What is the electron affinity of radon? It is zero or negative, since the atom doesn't bind an extra electron. Platinum has an electron affinity of 2.13 eV. What is the electron affinity of ytterbium? It is zero or negative, since the atom doesn't bind an extra electron. In the gas phase, chlorine has an electron affinity of 3.61 eV as a free atom. Niobium's electron affinity is 0.92 eV. The electron affinity of molybdenum is 0.75 eV. In the gas phase, gadolinium has an electron affinity of 0.21 eV as a free atom. In the gas phase, arsenic has an electron affinity of 0.80 eV as a free atom. Iridium's electron affinity is 1.56 eV. The electron affinity of tin is 1.11 eV.